Calculated properties

Crystal  Space group  Case  Functional  Remark  Theoretical band gap [eV]  lab value
CuPS3  P4_2/mnm  -  HSE06  -  2.2  band gap = 2.2 eV (298 K, UV-vis diffuse reflectance)
Ti2NiAl  I4/mmm  -  HSEsol  -  0.0  -
TiCu2Al  Fm-3m  -  BEEF-vdW  -  0.0  -
Mg3Cu3S4Te2  P3m1  at 2 GPa  rev-vdW-DF2  -  0.0  -
Ti2Rh3Cu  -  (10-10) surface slab, ~7 Å thick ({211} of the parent cubic lattice), outermost Cu replaced by Mn  BEEF-vdW  -  0.0  -
Pd2InGa2  P-3m1  -  r2SCAN  -  0.0  -
L12 Mn3Sb  -  (111) slab, thickness t = 8.7 Å  LDA  -  0.0  -
MnCo2Ge  Fm-3m  +1.6% biaxial strain in the (001) plane, other dimensions held  HSE06  -  0.0  unstrained MnCo2Ge (L21 Heusler, Fm-3m): band gap = 0 eV (metallic, no gap)
C22H26N4O4  P-1  -  HSE06  -  5.2  -
thulium(III) phosphate (TmPO4)  I4_1/amd  -  r2SCAN+rVV10  4f levels left out  7.0  -
CrB-type vanadium monoboride  -  -  r2SCAN  -  0.0  band gap = 0 eV (metallic, no gap)
C8H14MgN4O8  P2_1/c  -  HSE06  -  5.0  -